First-principles data

Q: What does r2SCAN+rVV10 give for amorphous Zr0.67Lu0.33O0.734N0.734 (remark: a learned potential made the glass; this method failed its lab check; its conductivities tend to be low)?
A: The κAF(300 K) is 0.789 W m⁻¹ K⁻¹ and the thermal diffusivity (300 K) is 0.347 mm²/s.

Q: What does HSE06 give for a randomly substituted solid solution of As2Te1.5Se1.5 (C2/m, No. 12)?
A: The computed band gap with SOC is 0.83 eV, the computed direct band gap is 1.00 eV and the computed band gap bowing parameter is 0.23 eV.
In the lab, undoped As2Te1.5Se1.5 (alloy, amorphous) shows an optical gap of 0.94 eV (optical absorption edge).

Task: estimate the r2SCAN with HSE06's shift result for amorphous In17Ge40Te43 (remark: a learned potential made the glass).
Answer: n at 1550 nm 4.828

Task: estimate the PBEsol result for trigonal IrTe2 (iridium ditelluride) (P-3m1, No. 164).
Answer: mean atomic volume 23.8 Å3/atom
In the lab, IrTe2 (C2) shows a volume of 23.77 Å³/atom (100 K, diffraction).

Task: estimate the PBEsol result for trigonal CsAgPbF6 (P312, No. 149) (same cell size and shape as CsNaPbF6).
Answer: lowest optical phonon frequency at Γ (imaginary shown as negative) 14.04 cm^-1

Task: estimate the PBEsol result for rhombohedral LaBiAl2O6 (R3, No. 146) (+3% isotropic strain within the (0001) plane).
Answer: lowest optical phonon frequency at Γ (imaginary shown as negative) 78.50 cm^-1, ε∞ (isotropic average) 5.568, isotropically averaged refractive index n(λ → ∞) 2.360 and optical anisotropy Δn (ne − no) -0.035

Task: estimate the r2SCAN+rVV10 result for tetragonal CrAlF6 (P4/mmm, No. 123) (P4/mmm site ordering, fraction of unlike pairs = 33%).
Answer: magnetic moment per atom 0.38 Bohr magnetons per atom

Task: estimate the HSE06 result for monoclinic BaFe(AsO4)2 (C2, No. 5).
Answer: magnitude of the largest Fe magnetic moment within atomic spheres 4.06 μB and magnitude of the largest O magnetic moment within atomic spheres 0.46 μB

Q: What does r2SCAN+rVV10 give for monoclinic Na2Sr5Cl12 (C2/m, No. 12)?
A: The me* along b is 0.45 m0, the me* (2° from a*) is 0.48 m0 and the electron effective mass at 2° from the c axis is 0.50 m0.

Task: estimate the r²SCAN result for monoclinic Ni2PdZn8 (C2/m, No. 12).
Answer: shear modulus μ 47.2 GPa, E 127 GPa, Poisson's ratio 0.34, density 8.66 g cm⁻³, bulk modulus 131 GPa and universal anisotropy index A^U 2.4

Q: What does r²SCAN give for the (100) tetragonal Y4ScRh5 surface (P4/mmm, No. 123) (Y4Sc-terminated, with 5 Rh beneath and, on the other side, terminated by 5 Rh, with Y4Sc beneath)?
A: The surface energy averaged over both terminations is 2.01 J/m² and the mean direction-averaged surface stress (tensile positive) is -0.3 N/m.

Q: What does r2SCAN+U give for CaCo2Si4O12 (C2)?
A: The a-axis hole mass mh,a is 1.9 m0 and the effective hole mass parallel to b is 2.1 m0.

Task: estimate the r2SCAN with HSE06 band edges result for largely disordered BaTi/alumina, interfacial oxygen 7 nm⁻² (remark: a learned potential made the glass; doubtful).
Answer: φBp 5.09 eV

Task: estimate the r²SCAN result for yttrium incorporated on the barium sublattice (Y_Ba) in orthorhombic BaTi2HfO6 (Pmn2_1, No. 31) (1 of 4 replaced).
Answer: substitutional energy -0.52 eV

Q: What does r2SCAN+rVV10 give for orthorhombic SrHfBi3 (Pbcm, No. 57)?
A: The density of states at the Fermi energy including spin-orbit interaction is 0.52 per eV per atom.

Q: What does HSE06+D3 give for triclinic Se2S (P1, No. 1)?
A: The mean atomic volume is 32.6 Å3/atom.